Simulation summary

At the r2SCAN+U level, AgNiPd2O6 (C2/m, No. 12) shows a phonon contribution to the entropy (T = 50 K) of 21 J/(mol K), a phonon contribution to the entropy (T = 100 K) of 55 J/(mol K), a phonon contribution to the entropy (T = 200 K) of 128 J/(mol K), a phonon contribution to the entropy (T = 298 K) of 194 J/(mol K), a phonon contribution to the entropy (T = 600 K) of 343 J/(mol K) and a phonon contribution to the entropy (T = 1000 K) of 465 J/(mol K). At the DFT-PBEsol level, Ca2MgNSb (P4/mmm, No. 123) shows an entropy (298.15 K) of 143.30 J/(mol K). At the DFT-r2SCAN level, ε-Fe5Al8 shows a phonon contribution to the entropy (T = 50 K) of 17 J/(mol K), a phonon contribution to the entropy (T = 100 K) of 75 J/(mol K), a phonon contribution to the entropy (T = 200 K) of 211 J/(mol K), a phonon contribution to the entropy (T = 298 K) of 316 J/(mol K), a phonon contribution to the entropy (T = 600 K) of 526 J/(mol K) and a phonon contribution to the entropy (T = 1000 K) of 689 J/(mol K). At the PBEsol+DMFT level, Ti2Rh (Fd-3m, No. 227) shows a linear specific heat coefficient γ of 19.041 mJ/(mol K²). As measured, Ti2Rh (phase not stated) has a Sommerfeld coefficient of 4.74 mJ/(mol K²) (low-temperature specific heat). According to r2SCAN+U, Cu2P3O9 (C2/m, No. 12) has a hull distance of 64 meV atom⁻¹, a density of states at the Fermi level of 0.29 per eV per atom, an unenhanced Sommerfeld coefficient γ of 9.5 mJ/(mol K²) and a ρ of 3.57 g cm⁻³. According to DFT-r2SCAN, NiSe2 (nickel diselenide) (C2/m, No. 12) has a hull distance of 39 meV atom⁻¹, an E_coh of 3.52 eV/atom, a density of states at the Fermi level of 0.44 per eV per atom, an unenhanced Sommerfeld coefficient γ of 3.09 mJ/(mol K²) and a ρ of 6.63 g cm⁻³. When NiSe2 (Pa-3) is measured, the Sommerfeld coefficient is 8.49 mJ/(mol K²) (by heat capacity) and the density is 6.7948 g/cm³ (300 K). According to DFT-r2SCAN, NbMoRh6 (P-6m2, No. 187) has a hull distance of 1 meV atom⁻¹, an E_coh of 6.01 eV/atom, a density of states at the Fermi level of 0.62 per eV per atom, an unenhanced Sommerfeld coefficient γ of 11.60 mJ/(mol K²) and a ρ of 11.77 g cm⁻³. At the PBEsol+DMFT level, NbPt4 (I4/m, No. 87) shows a linear specific heat coefficient γ of 13.240 mJ/(mol K²). According to DFT-r2SCAN, Mg2In12Sn5 (C2/m) has an E_coh of 2.51 eV/atom, a density of states at the Fermi level of 0.43 per eV per atom, an unenhanced Sommerfeld coefficient γ of 19.4 mJ/(mol K²), a ρ of 6.54 g cm⁻³ and a formation energy per atom including spin-orbit coupling of 0.037 eV/atom. According to DFT-r2SCAN, CuBi with antimony occupying 4 out of 12 bismuth sites has a volumetric change from elements to compound of -3.48 %, a heat of formation of 0.0611 eV/atom and an energy with respect to the most stable combination of other phases of 0.0611 eV/atom. According to r2SCAN+U, CoAuO2 (P6_3/mmc, No. 194) has a constant-volume heat capacity at 50 K of 13.2 J/(mol K), a constant-volume heat capacity at 100 K of 29.2 J/(mol K), a constant-volume heat capacity at 200 K of 55.6 J/(mol K), a constant-volume heat capacity at 298 K of 72.8 J/(mol K), a constant-volume heat capacity at 600 K of 91.6 J/(mol K) and a constant-volume heat capacity at 1000 K of 96.4 J/(mol K). At the DFT-r2SCAN level, CaLa2S4 (calcium lanthanum sulfide) (I-42d, No. 122) shows a constant-volume heat capacity at 50 K of 45.5 J/(mol K), a constant-volume heat capacity at 100 K of 106.4 J/(mol K), a constant-volume heat capacity at 200 K of 151.2 J/(mol K), a constant-volume heat capacity at 298 K of 163.1 J/(mol K), a constant-volume heat capacity at 600 K of 171.5 J/(mol K) and a constant-volume heat capacity at 1000 K of 173.6 J/(mol K). According to DFT-r2SCAN, Ti2Si (I4/mcm) has a phonon contribution to the entropy (T = 50 K) of 1.5 J/(mol K), a phonon contribution to the entropy (T = 100 K) of 12.0 J/(mol K), a phonon contribution to the entropy (T = 200 K) of 40.8 J/(mol K), a phonon contribution to the entropy (T = 298 K) of 64.8 J/(mol K), a phonon contribution to the entropy (T = 600 K) of 113.1 J/(mol K) and a phonon contribution to the entropy (T = 1000 K) of 150.6 J/(mol K). At the DFT-r2SCAN level, ZrVSi (P4/nmm, No. 129) shows a phonon contribution to the entropy (T = 50 K) of 2.7 J/(mol K), a phonon contribution to the entropy (T = 100 K) of 15.3 J/(mol K), a phonon contribution to the entropy (T = 200 K) of 45.9 J/(mol K), a phonon contribution to the entropy (T = 298 K) of 70.5 J/(mol K), a phonon contribution to the entropy (T = 600 K) of 119.1 J/(mol K) and a phonon contribution to the entropy (T = 1000 K) of 156.6 J/(mol K). At the a learned potential, harmonic, at constant volume, without any electrons' part, on a structure that the potential relaxed and DFT didn't level, CsPbBr2Cl (Cmcm, No. 63) (element: Cl) shows a lattice specific heat C_v at 298 K (harmonic phonons, ML potential) of 123.0 J/(mol K). According to DFT-r2SCAN, LaIn4 (Imma, No. 74) has a hull distance of 6 meV atom⁻¹, an E_coh of 3.18 eV/atom, a density of states at the Fermi level of 0.43 per eV per atom, an unenhanced Sommerfeld coefficient γ of 5.10 mJ/(mol K²) and a ρ of 7.43 g cm⁻³. According to r2SCAN+U, Mn2In2O7 (Fd-3m, No. 227) has a phonon contribution to the entropy (T = 50 K) of 12 J/(mol K), a phonon contribution to the entropy (T = 100 K) of 47 J/(mol K), a phonon contribution to the entropy (T = 200 K) of 126 J/(mol K), a phonon contribution to the entropy (T = 298 K) of 199 J/(mol K), a phonon contribution to the entropy (T = 600 K) of 362 J/(mol K) and a phonon contribution to the entropy (T = 1000 K) of 494 J/(mol K). According to DFT-r2SCAN, Ag2Au5Zn2In (P4/mbm, No. 127) has a hull distance of 68 meV atom⁻¹, an E_coh of 2.94 eV/atom, a density of states at the Fermi level of 0.28 per eV per atom, an unenhanced Sommerfeld coefficient γ of 6.6 mJ/(mol K²), a ρ of 13.43 g cm⁻³ and a formation energy per atom including spin-orbit coupling of -0.120 eV/atom. According to DFT-PBEsol, InP (indium phosphide) (P4_2/mnm, No. 136) has a lowest zone-centre optic mode frequency (negative when imaginary) of 18.16 cm-1, an average linear thermal expansion coefficient at room temperature of 3.919 10⁻⁶/K, an average Grüneisen parameter at room temperature of 0.505, a Cp (300 K) of 45.46 J/(mol K) and an entropy (298.15 K) of 65.88 J/(mol K). Measurements on InP (F-43m) find a Grüneisen parameter of 0.6 (high-temperature value, thermal expansion) and a standard entropy of 59.8 J/(mol K) (298.15 K, evaluated compilation). Measurements on InP (cubic, F-43m) find a linear thermal expansion coefficient of 4.75 10⁻⁶/K (single crystal, 300 K). Measurements on InP (zincblende, F-43m) find a heat capacity of 45.2 J/(mol K) (300 K, labelled c_v). According to DFT-r2SCAN, ZnTi6N4 (Cmcm, No. 63) has a hull distance of 25 meV atom⁻¹, an E_coh of 5.96 eV/atom, a density of states at the Fermi level of 0.46 per eV per atom, an unenhanced Sommerfeld coefficient γ of 12.1 mJ/(mol K²) and a ρ of 5.49 g cm⁻³. At the DFT-r2SCAN level, Y2MgInC (P4/mmm, No. 123) shows a hull distance of 71 meV atom⁻¹, an E_coh of 4.45 eV/atom, a density of states at the Fermi level of 0.60 per eV per atom, an unenhanced Sommerfeld coefficient γ of 7.00 mJ/(mol K²) and a ρ of 5.03 g cm⁻³. At the DFT-r2SCAN level, CeIrIn (P-62m, No. 189) shows a hull distance of 0.0 meV atom⁻¹, an E_coh of 5.27 eV/atom, a density of states at the Fermi level of 1.23 per eV per atom, an unenhanced Sommerfeld coefficient γ of 8.70 mJ/(mol K²), a ρ of 11.32 g cm⁻³ and a formation energy per atom including spin-orbit coupling of -0.771 eV/atom. At the PBEsol+DMFT level, Cu3NCl2I (Pm) shows a linear specific heat coefficient γ of 8.120 mJ/(mol K²). At the DFT-r2SCAN level, Pt3Au5 (Cmmm, No. 65) shows a hull distance of 53 meV atom⁻¹, an E_coh of 4.22 eV/atom, a density of states at the Fermi level of 0.47 per eV per atom, an unenhanced Sommerfeld coefficient γ of 8.88 mJ/(mol K²), a ρ of 19.64 g cm⁻³ and a formation energy per atom including spin-orbit coupling of 0.046 eV/atom. At the r2SCAN+U, quasi-harmonic to first order, at constant pressure, with the electrons' part, if any level, CuBe3AlO5 (R3m, No. 160) shows a C_p(300 K) from r2SCAN+U of 150 J/(mol K). According to DFT-r2SCAN, Ni4CuGe (C2/m) has a hull distance of 81 meV atom⁻¹, an E_coh of 4.48 eV/atom, a density of states at the Fermi level of 0.77 per eV per atom, an unenhanced Sommerfeld coefficient γ of 10.80 mJ/(mol K²) and a ρ of 9.33 g cm⁻³. At the DFT-r2SCAN level, CoTi3Se6 (R-3) shows a hull distance of 6 meV atom⁻¹, an E_coh of 4.56 eV/atom, a density of states at the Fermi level of 0.44 per eV per atom, an unenhanced Sommerfeld coefficient γ of 10.3 mJ/(mol K²) and a ρ of 5.64 g cm⁻³. At the r2SCAN+U level, Ti2VO6 (Pnnm, No. 58) shows a constant-volume heat capacity at 50 K of 14.4 J/(mol K), a constant-volume heat capacity at 100 K of 52.2 J/(mol K), a constant-volume heat capacity at 200 K of 124.2 J/(mol K), a constant-volume heat capacity at 298 K of 164.7 J/(mol K), a constant-volume heat capacity at 600 K of 206.1 J/(mol K) and a constant-volume heat capacity at 1000 K of 216.9 J/(mol K). At the DFT-r2SCAN level, CaRuPdGe2 (I-4m2, No. 119) shows a hull distance of 0.0 meV atom⁻¹, an E_coh of 4.71 eV/atom, a density of states at the Fermi level of 0.30 per eV per atom, an unenhanced Sommerfeld coefficient γ of 3.55 mJ/(mol K²) and a ρ of 7.18 g cm⁻³. At the DFT-r2SCAN level, AgAu5Bi (P4/mmm, No. 123) shows a hull distance of 63 meV atom⁻¹, an E_coh of 3.16 eV/atom, a density of states at the Fermi level of 0.39 per eV per atom, an unenhanced Sommerfeld coefficient γ of 6.44 mJ/(mol K²), a ρ of 15.16 g cm⁻³ and a formation energy per atom including spin-orbit coupling of 0.051 eV/atom. According to DFT-r2SCAN, Ho5Si3C (P6_3/mcm, No. 193) has a hull distance of 33 meV atom⁻¹, a density of states at the Fermi level of 0.70 per eV per atom, an unenhanced Sommerfeld coefficient γ of 14.94 mJ/(mol K²) and a ρ of 7.87 g cm⁻³. According to PBEsol+DMFT, W4MoC5 (P-6m2) has a linear specific heat coefficient γ of 3.71 mJ/(mol K²).